Computed values

When CsSnSe3 in P-1 is calculated with Boltzmann equation in r2SCAN+rVV10, the relative coherence contribution to the lattice thermal conductivity at 300 K (BTE, r2SCAN) is 15.21 %, the highest-to-lowest directional ratio of lattice thermal conductivity κl at 300 K obtained by solving the BTE with r2SCAN force constants is 3.38, the minimum over directions of the lattice thermal conductivity κl at 300 K from r2SCAN Boltzmann transport is 0.34 W/(m K), the average phonon broadening relative to mode frequency at 300 K from the BTE with the r2SCAN functional is 3.85 % and the Tr(κL)/3 at 300 K from DFT (r2SCAN) and the Boltzmann transport equation is 0.74 W/(m K). When alpha-Al2O3 in R-3c is calculated with Boltzmann equation in r2SCAN, the relative coherence contribution to the lattice thermal conductivity at 300 K (BTE, r2SCAN) is 1.71 %, the highest-to-lowest directional ratio of lattice thermal conductivity κl at 300 K obtained by solving the BTE with r2SCAN force constants is 1.10, the minimum over directions of the lattice thermal conductivity κl at 300 K from r2SCAN Boltzmann transport is 34.67 W/(m K), the mean fractional phonon linewidth ⟨Γ/ω⟩ at T = 300 K from r²SCAN is 0.7 % and the average lattice thermal conductivity at 300 K (r2SCAN) is 35.85 W/(m K). In the lab, it shows a thermal conductivity of 30 W/(m K) (300 K). When Sc6NpO12 in R-3 is calculated with Boltzmann equation in r2SCAN, the relative coherence contribution to the lattice thermal conductivity at 300 K (BTE, r2SCAN) is 11.44 % and the average phonon broadening relative to mode frequency at 300 K from the BTE with the r2SCAN functional is 2.13 %. When MgCd3Se4 in P-43m is calculated with Boltzmann equation in r2SCAN+rVV10, the relative coherence contribution to the lattice thermal conductivity at 300 K (BTE, r2SCAN) is 3.39 %, the highest-to-lowest directional ratio of lattice thermal conductivity κl at 300 K obtained by solving the BTE with r2SCAN force constants is 1.00, the minimum over directions of the lattice thermal conductivity κl at 300 K from r2SCAN Boltzmann transport is 4.73 W/(m K), the average phonon broadening relative to mode frequency at 300 K from the BTE with the r2SCAN functional is 1.88 % and the Tr(κL)/3 at 300 K from DFT (r2SCAN) and the Boltzmann transport equation is 4.73 W/(m K). We ran Boltzmann equation in r2SCAN on BeSiN2 in P4_12_12 and found that its relative coherence contribution to the lattice thermal conductivity at 300 K (BTE, r2SCAN) is 0.31 %, its highest-to-lowest directional ratio of lattice thermal conductivity κl at 300 K obtained by solving the BTE with r2SCAN force constants is 1.44, its minimum over directions of the lattice thermal conductivity κl at 300 K from r2SCAN Boltzmann transport is 101.35 W/(m K), its average phonon broadening relative to mode frequency at 300 K from the BTE with the r2SCAN functional is 0.33 % and its average lattice thermal conductivity at 300 K (r2SCAN) is 116.3 W/(m K). When Er2TeS2 in Immm is calculated with Boltzmann equation in r2SCAN+rVV10, the relative coherence contribution to the lattice thermal conductivity at 300 K (BTE, r2SCAN) is 1.92 %, the highest-to-lowest directional ratio of lattice thermal conductivity κl at 300 K obtained by solving the BTE with r2SCAN force constants is 1.93, the minimum over directions of the lattice thermal conductivity κl at 300 K from r2SCAN Boltzmann transport is 2.65 W/(m K), the average phonon broadening relative to mode frequency at 300 K from the BTE with the r2SCAN functional is 4.75 %, the Tr(κL)/3 at 300 K from DFT (r2SCAN) and the Boltzmann transport equation is 4.18 W/(m K) and the orientationally averaged lattice contribution to the thermal conductivity for a crystallite size of 20 nm at 300 K (vdW-corrected r2SCAN) is 1.93 W/(m K). When Mg3HgSe4 in P-43m is calculated with Boltzmann equation in r2SCAN+rVV10, the relative coherence contribution to the lattice thermal conductivity at 300 K (BTE, r2SCAN) is 3.76 %, the highest-to-lowest directional ratio of lattice thermal conductivity κl at 300 K obtained by solving the BTE with r2SCAN force constants is 1.00, the lattice thermal conductivity along the least conductive direction at 300 K (dispersion-corrected r2SCAN) is 3.10 W/(m K), the average phonon broadening relative to mode frequency at 300 K from the BTE with the r2SCAN functional is 1.80 % and the Tr(κL)/3 at 300 K from DFT (r2SCAN) and the Boltzmann transport equation is 3.09 W/(m K). When Sc3AlN2 in P6_3/mmc is calculated with Boltzmann equation in r2SCAN, the relative coherence contribution to the lattice thermal conductivity at 300 K (BTE, r2SCAN) is 2.12 % and the average phonon broadening relative to mode frequency at 300 K from the BTE with the r2SCAN functional is 2.13 %. When AgAl3As2Te2 in P-4m2 is calculated with Boltzmann equation in r2SCAN, the relative coherence contribution to the lattice thermal conductivity at 300 K (BTE, r2SCAN) is 3.41 %, the highest-to-lowest directional ratio of lattice thermal conductivity κl at 300 K obtained by solving the BTE with r2SCAN force constants is 3.00, the minimum over directions of the lattice thermal conductivity κl at 300 K from r2SCAN Boltzmann transport is 1.19 W/(m K), the average phonon broadening relative to mode frequency at 300 K from the BTE with the r2SCAN functional is 1.90 % and the average lattice thermal conductivity at 300 K (r2SCAN) is 2.77 W/(m K). When Li3VS4 in P-43m is calculated with Boltzmann equation in r2SCAN, the relative coherence contribution to the lattice thermal conductivity at 300 K (BTE, r2SCAN) is 6.43 %, the highest-to-lowest directional ratio of lattice thermal conductivity κl at 300 K obtained by solving the BTE with r2SCAN force constants is 1.00, the minimum over directions of the lattice thermal conductivity κl at 300 K from r2SCAN Boltzmann transport is 2.59 W/(m K), the average phonon broadening relative to mode frequency at 300 K from the BTE with the r2SCAN functional is 4.27 %, the Tr(κL)/3 at 300 K from DFT (r2SCAN) and the Boltzmann transport equation is 2.59 W/(m K) and the r²SCAN κl,avg at T = 300 K and grain size d = 20 nm is 1.24 W/(m K). We ran Boltzmann equation in r2SCAN+rVV10 on MgInAlSe4 in I-4 and found that its relative coherence contribution to the lattice thermal conductivity at 300 K (BTE, r2SCAN) is 1.00 %, its highest-to-lowest directional ratio of lattice thermal conductivity κl at 300 K obtained by solving the BTE with r2SCAN force constants is 1.46, its minimum over directions of the lattice thermal conductivity κl at 300 K from r2SCAN Boltzmann transport is 4.79 W/(m K), its average phonon broadening relative to mode frequency at 300 K from the BTE with the r2SCAN functional is 1.00 % and its r²SCAN+rVV10 κl,avg at T = 300 K is 5.53 W/(m K). When Hg2Sn2Sb3P in C2 is calculated with Boltzmann equation in r2SCAN+rVV10, the relative coherence contribution to the lattice thermal conductivity at 300 K (BTE, r2SCAN) is 7.62 % and the mean fractional phonon linewidth ⟨Γ/ω⟩ at T = 300 K from vdW-corrected r²SCAN is 3.1 %. We ran Boltzmann equation in r2SCAN on Y3ScO6 in R-3 and found that its relative coherence contribution to the lattice thermal conductivity at 300 K (BTE, r2SCAN) is 3.94 %, its highest-to-lowest directional ratio of lattice thermal conductivity κl at 300 K obtained by solving the BTE with r2SCAN force constants is 1.10, its lattice thermal conductivity along the least conductive direction at 300 K (r2SCAN) is 11.51 W/(m K), its average phonon broadening relative to mode frequency at 300 K from the BTE with the r2SCAN functional is 1.42 % and its Tr(κL)/3 at 300 K from DFT (r2SCAN) and the Boltzmann transport equation is 12.25 W/(m K). We ran Boltzmann equation in r2SCAN on rocksalt BaPo and found that its relative coherence contribution to the lattice thermal conductivity at 300 K (BTE, r2SCAN) is 0.71 %, its highest-to-lowest directional ratio of lattice thermal conductivity κl at 300 K obtained by solving the BTE with r2SCAN force constants is 1.00, its minimum over directions of the lattice thermal conductivity κl at 300 K from r2SCAN Boltzmann transport is 5.60 W/(m K), its average phonon broadening relative to mode frequency at 300 K from the BTE with the r2SCAN functional is 1.10 % and its average lattice thermal conductivity at 300 K (r2SCAN) is 5.6 W/(m K). When Zn2SiO4 in I-42d is calculated with Boltzmann equation in r2SCAN+rVV10, the relative coherence contribution to the lattice thermal conductivity at 300 K (BTE, r2SCAN) is 2.55 %, the highest-to-lowest directional ratio of lattice thermal conductivity κl at 300 K obtained by solving the BTE with r2SCAN force constants is 1.10, the minimum over directions of the lattice thermal conductivity κl at 300 K from r2SCAN Boltzmann transport is 9.70 W/(m K), the average phonon broadening relative to mode frequency at 300 K from the BTE with the r2SCAN functional is 1.33 % and the r²SCAN+rVV10 κl,avg at T = 300 K is 10.01 W/(m K). When Ca3Ag2Zn2P4 in P-3m1 is calculated with Boltzmann equation in r2SCAN, the relative coherence contribution to the lattice thermal conductivity at 300 K (BTE, r2SCAN) is 6.72 % and the average phonon broadening relative to mode frequency at 300 K from the BTE with the r2SCAN functional is 2.70 %. When PbTi2O6 in C2/m is calculated with Boltzmann equation in r2SCAN, the relative coherence contribution to the lattice thermal conductivity at 300 K (BTE, r2SCAN) is 8.79 %, the highest-to-lowest directional ratio of lattice thermal conductivity κl at 300 K obtained by solving the BTE with r2SCAN force constants is 1.50, the lattice thermal conductivity along the least conductive direction at 300 K (r2SCAN) is 4.77 W/(m K), the average phonon broadening relative to mode frequency at 300 K from the BTE with the r2SCAN functional is 3.07 % and the Tr(κL)/3 at 300 K from DFT (r2SCAN) and the Boltzmann transport equation is 5.71 W/(m K). When Cs4IrO4 in C2/m is calculated with Boltzmann equation in r2SCAN, the relative coherence contribution to the lattice thermal conductivity at 300 K (BTE, r2SCAN) is 15.06 % and the mean fractional phonon linewidth ⟨Γ/ω⟩ at T = 300 K from r²SCAN is 5.1 %. When Cu2MgSiSeS3 in Cm is calculated with Boltzmann equation in r2SCAN, the relative coherence contribution to the lattice thermal conductivity at 300 K (BTE, r2SCAN) is 2.55 %, the highest-to-lowest directional ratio of lattice thermal conductivity κl at 300 K obtained by solving the BTE with r2SCAN force constants is 1.18, the minimum over directions of the lattice thermal conductivity κl at 300 K from r2SCAN Boltzmann transport is 4.76 W/(m K), the average phonon broadening relative to mode frequency at 300 K from the BTE with the r2SCAN functional is 2.78 % and the average lattice thermal conductivity at 300 K (r2SCAN) is 5.33 W/(m K). We ran Boltzmann equation in r2SCAN on PdSe in P4_2/mmc and found that its relative coherence contribution to the lattice thermal conductivity at 300 K (BTE, r2SCAN) is 0.55 % and its average phonon broadening relative to mode frequency at 300 K from the BTE with the r2SCAN functional is 0.71 %. We ran Boltzmann equation in r2SCAN on Ag2MgSiTe4 in I-42m and found that its relative coherence contribution to the lattice thermal conductivity at 300 K (BTE, r2SCAN) is 7.44 %, its highest-to-lowest directional ratio of lattice thermal conductivity κl at 300 K obtained by solving the BTE with r2SCAN force constants is 1.42, its minimum over directions of the lattice thermal conductivity κl at 300 K from r2SCAN Boltzmann transport is 0.94 W/(m K), its average phonon broadening relative to mode frequency at 300 K from the BTE with the r2SCAN functional is 3.88 % and its Tr(κL)/3 at 300 K from DFT (r2SCAN) and the Boltzmann transport equation is 1.20 W/(m K). We ran Boltzmann equation in r2SCAN+rVV10 on stannite Cu2CdSiTe4 and found that its relative coherence contribution to the lattice thermal conductivity at 300 K (BTE, r2SCAN) is 2.00 %, its highest-to-lowest directional ratio of lattice thermal conductivity κl at 300 K obtained by solving the BTE with r2SCAN force constants is 1.28, its minimum over directions of the lattice thermal conductivity κl at 300 K from r2SCAN Boltzmann transport is 4.25 W/(m K), its average phonon broadening relative to mode frequency at 300 K from the BTE with the r2SCAN functional is 1.60 % and its Tr(κL)/3 at 300 K from DFT (r2SCAN) and the Boltzmann transport equation is 5.04 W/(m K). When VS3 in P2_1/m is calculated with Boltzmann equation in r2SCAN+rVV10, the relative coherence contribution to the lattice thermal conductivity at 300 K (BTE, r2SCAN) is 1.80 % and the mean fractional phonon linewidth ⟨Γ/ω⟩ at T = 300 K from vdW-corrected r²SCAN is 2.0 %. When ZnAlSbTe in R3m is calculated with Boltzmann equation in r2SCAN+rVV10, the relative coherence contribution to the lattice thermal conductivity at 300 K (BTE, r2SCAN) is 0.28 %, the highest-to-lowest directional ratio of lattice thermal conductivity κl at 300 K obtained by solving the BTE with r2SCAN force constants is 1.08, the minimum over directions of the lattice thermal conductivity κl at 300 K from r2SCAN Boltzmann transport is 15.71 W/(m K), the average phonon broadening relative to mode frequency at 300 K from the BTE with the r2SCAN functional is 0.66 % and the Tr(κL)/3 at 300 K from DFT (r2SCAN) and the Boltzmann transport equation is 16.50 W/(m K). When PoSe2 in C2/m is calculated with Boltzmann equation in r2SCAN+rVV10, the relative coherence contribution to the lattice thermal conductivity at 300 K (BTE, r2SCAN) is 2.27 %, the highest-to-lowest directional ratio of lattice thermal conductivity κl at 300 K obtained by solving the BTE with r2SCAN force constants is 3.47, the minimum over directions of the lattice thermal conductivity κl at 300 K from r2SCAN Boltzmann transport is 1.05 W/(m K), the average phonon broadening relative to mode frequency at 300 K from the BTE with the r2SCAN functional is 3.13 % and the Tr(κL)/3 at 300 K from DFT (r2SCAN) and the Boltzmann transport equation is 2.73 W/(m K).